r²SCAN+rVV10 predicts that a-GeTeSe (atomic ratio Ge:Te:Se = 31:48:21) (remark: a learned potential made the glass) has a mass per unit volume of 5.01 g cm⁻³.

HSE06 gives Fe at the Si position (Fe_Si) in a-Si2N2O (remark: this method failed its lab check in oxides; a learned potential made the glass; the carrier often lies away from the defect) a standard deviation of the (+1/0) charge transition level above the VBM across sites of 0.56 eV.

r²SCAN predicts that Cu4ZnAl [C2/m] has a first-neighbor distance r(Cu–Cu) of 2.53 Å, a NN Cu–Zn separation of 2.53 Å and a NN Cu–Al separation of 2.54 Å.

r²SCAN predicts that Y4PtIn12 [Im-3m] has a N(E_F) including spin-orbit coupling of 0.22 per eV per atom.

rVV10 gives Hf2TiTe6 [C2/m] (remark: without LO-TO splitting) a highest optical phonon frequency at Γ of 219 cm^-1.

Measurements on B6As (R-3m) find a band gap of 3.47 eV. Measurements on B6As (R-3m) find a smallest direct gap of 3.46 eV (film, room-temperature spectroscopic ellipsometry). HSE06 predicts that B6As [R-3m] has a calculated minimum direct band gap of 3.55 eV and a calculated band gap including spin-orbit coupling of 3.40 eV.

a dielectric-dependent hybrid + SOC gives β-AlIn0.25Ga0.75O3/β-Al0.5Ga1.5O3 on β-Al0.5Ga1.5O3(−201) an E_c(β-Al0.5Ga1.5O3) - E_c(β-AlIn0.25Ga0.75O3) of -0.277 eV, a calculated energy gap of β-AlIn0.25Ga0.75O3 of 5.802 eV and a calculated energy gap of β-Al0.5Ga1.5O3 of 5.554 eV.

r²SCAN predicts that Y2ScSe3 [Immm] has an electric field gradient (EFG) V_zz at yttrium nuclei of -0.99 ×10²¹ V/m², a η of the EFG at Y of 0.21, an electric field gradient (EFG) V_zz at scandium nuclei of 1.06 ×10²¹ V/m², a η of the EFG at Sc of 0.13, a size of the Sc NMR quadrupolar coupling C_Q of 5.63 MHz and a highest zero-field quadrupole resonance frequency of the Sc nuclei of 1.20 MHz.

r²SCAN+rVV10 gives Nb2WSe4S2 [R3m] a net spin moment of 0.00 Bohr magnetons per atom.

r²SCAN+rVV10 gives K2SrThTe4 [P2/m] an atomic volume of 38.2 Å³/atom.

r²SCAN gives Be on C's site next to a vacancy of C in C [Fd-3m] a pairing energy ((Be_C-Va_C)^{•} formed from Be_C^{×} + Va_C^{•}, > 0 is attractive) of 4.34 eV, a pairing energy ((Be_C-Va_C)^{×} formed from Be_C^{×} + Va_C^{×}, > 0 is attractive) of 5.00 eV, a pairing energy ((Be_C-Va_C)′ formed from Be_C′ + Va_C^{×}, > 0 is attractive) of 4.12 eV and a pairing energy ((Be_C-Va_C)′′ formed from Be_C′′ + Va_C^{×}, > 0 is attractive) of 3.62 eV.

r²SCAN predicts that MgHfRh2 [Fm-3m] has a dip position in the reflection spectrum of 550 nm and a reflectance at the dip of 27 %.

r²SCAN predicts that La3Fe2Sn4 [C2/m] has a (ρλ)_max (worst transport axis) of 52.1 ×10⁻¹⁶ Ω m².

r²SCAN + SOC gives holes in Sm3AlC [Pm-3m] (remark: The undoped crystal's own electrons and holes change the coefficient by 10 μV/K or more up to 10²⁰ per cm³ at 300 K, up to 10²¹ at 600 K and up to 10²¹ at 900 K, and the second set's often at heavier doping and lower temperature too. Those values hang on the overlap, and on giving electrons and holes the same relaxation time. r2SCAN can close a real gap) a Seebeck coefficient at 300 K and a carrier concentration of 1e+18 cm⁻³ of 11 uV/K, a Seebeck coefficient at 300 K and a carrier concentration of 1e+19 cm⁻³ of 13 uV/K, a Seebeck coefficient at 300 K and a carrier concentration of 1e+20 cm⁻³ of 26 uV/K and a Seebeck coefficient at 300 K and a carrier concentration of 1e+21 cm⁻³ of 57 uV/K.

HSE06 gives KBiSSe [R3m] (R3m atomic arrangement with 50% mixed pairs) an atomic volume of 28.9 Å³/atom.

r²SCAN+rVV10 predicts that NbOF3 [Cmcm] has an atomic volume of 12.8 Å³/atom.

r²SCAN predicts that Se substituting for S (next to 2 Au) in LaAuS2 [Pc] (1 in 16) has a ΔE_sub of 0.36 eV.

r²SCAN + SOC predicts that TlNO3-II [P3_1] has a spin splitting of the valence band of 1 meV, a SOC-induced conduction-band spin splitting of 22 meV and a conduction-band spin-splitting coefficient α of 0.21 eV Å.

r²SCAN with HSE06 band edges predicts that the Pb/InAlP2(001) contact (remark: this method failed a lab check: a barrier's change between two contacts on one III–V crystal; this method failed a lab check: a barrier's change between two nitrides or other such compounds on Si or Ge) has a φ_Bn of 1.53 eV and a φ_Bp of 0.71 eV.

r²SCAN+rVV10 gives Rb2CuVS4 [Fddd] (temp. 300 K) a lattice thermal conductivity along the a axis within a single 100 nm grain of 2.1 W/(m K), a lattice thermal conductivity κ_L of an individual 100 nm crystallite along the b axis of 0.67 W/(m K) and a lattice thermal conductivity along the c axis within a single 100 nm grain of 0.41 W/(m K).

HSE06 gives Cs2Pb2(CO3)TeF2 [P-6m2] a calculated minimum direct band gap of 2.07 eV.

r²SCAN predicts that TiNi14Sn [P4/mmm] has a N(E_F) including spin-orbit coupling of 1.14 per eV per atom.

r²SCAN predicts that the (210) face of Sc5Rh2Al4 [Pbam] has a specific surface energy of 1.64 J m⁻².

r²SCAN predicts that vacancy-mediated N diffusion on the O sublattice in polar orthorhombic HfO2 [Pca2_1] (+1 charge state) has an E_mig along [0 0 1] of 1.24 eV, an energy of the highest-lying transition state in which the impurity atom moves of 1.24 eV, a (0 1 0) in-plane migration barrier (upper bound) of 1.54 eV and an upper bound on the 3D migration barrier of 1.74 eV.

PBEsol gives LiAgGaBO4 [I-4] a heat of formation of -1.81 eV per atom.

r²SCAN+rVV10 predicts that SO2F2 [P4_12_12] has a S 3p electron count per atom (filled states) of 1.3, a barycentre of the filled part of the S 3p band referenced to the valence band edge E_v of -5.69 eV, an O 2p electron count per atom (filled states) of 4.7, a barycentre of the filled part of the O 2p band referenced to the valence band edge E_v of -1.81 eV, a F 2p electron count per atom (filled states) of 5.4 and a barycentre of the filled part of the F 2p band referenced to the valence band edge E_v of -4.44 eV.

r²SCAN gives RbLuBeF6 [P2_1/m] an rms atomic displacement of rubidium per Cartesian direction at 0 K of 0.049 Å, an rms atomic displacement of lutetium per Cartesian direction at 0 K of 0.030 Å, an rms atomic displacement of beryllium per Cartesian direction at 0 K of 0.059 Å and an rms atomic displacement of fluorine per Cartesian direction at 0 K of 0.064 Å.

r²SCAN gives Tl2AlF5 [Cmcm] an average QTAIM atomic volume of Tl of 28.8 Å3, an average QTAIM atomic volume of Al of 3.0 Å3 and an average QTAIM atomic volume of F of 14.3 Å3.

r²SCAN predicts that Rb3HgPd2F9 [P-3m1] has a heat of formation of -2.14 eV per atom.

r²SCAN predicts that LiLaNp2O8 [Cmmm] has an a-axis hole effective mass of 21 m_e and a hole eff. mass (b direction) of 36 m_e.

r²SCAN+U gives RbAcCoO4 [P2_1/m] an average Rb Bader charge of 0.87 e, an average Co Bader charge of 1.64 e, an average Ac Bader charge of 2.29 e and an average O Bader charge of -1.20 e.

HSE06 predicts that CsMgF3 [Pm-3m] has a calculated minimum direct band gap of 9.01 eV, a theoretical density of 4.77 g cm⁻³ and an energy above the convex hull of competing phases of 65 meV per atom.